Computed values

In7PAs6 (R3m, no. 160), external pressure of 8 GPa by HSE06 => theoretical smallest direct gap 1.115 eV
LaCuOTe (P4/nmm), on the lattice of AcCuOTe by r²SCAN+D3(BJ)-ATM => theoretical smallest direct gap 1.491 eV [measured: unstrained LaCuOTe (P4/nmm): band gap = 2.31 eV (298 K, bulk sample)]
Ba2Cu2STeSe (Cm, no. 8), +2% (001) biaxial strain, out-of-plane dimension fixed by r²SCAN => theoretical smallest direct gap 1.275 eV
CdInPS (R3m, no. 160), (11-20) facet, 8.3 Å thick film by HSE03 => theoretical smallest direct gap 2.148 eV
Ag4SnGeSe2Te4 (Cm) by HSE06 => theoretical smallest direct gap 0.598 eV
CdZn3Te4 (R3m, no. 160) by HSE06 => theoretical smallest direct gap 1.829 eV
stannite-type Cu2HgSiTe4 by HISS => theoretical smallest direct gap 1.252 eV
MgBi2F8 (C2/m, no. 12) by r²SCAN+rVV10 => theoretical smallest direct gap 5.619 eV
GaAl2P3 (Cc, no. 9), ε = +2% along [100], all other strain components zero by EV93 => theoretical smallest direct gap 2.456 eV
LiSn2I5 (C2), -1% uniaxial strain along [100] by mBEEF => theoretical smallest direct gap 1.740 eV
brannerite-type ZnV2O6 (C2/m, no. 12), ε = +2% along [001], all other strain components zero by HSE12 => theoretical smallest direct gap 4.179 eV [measured: unstrained ZnV2O6 (C2/m): smallest direct gap = 2.6 eV (powder, diffuse reflectance)]
CsSnP (R3m, no. 160) by evGW0@PBEsol => theoretical smallest direct gap 0.861 eV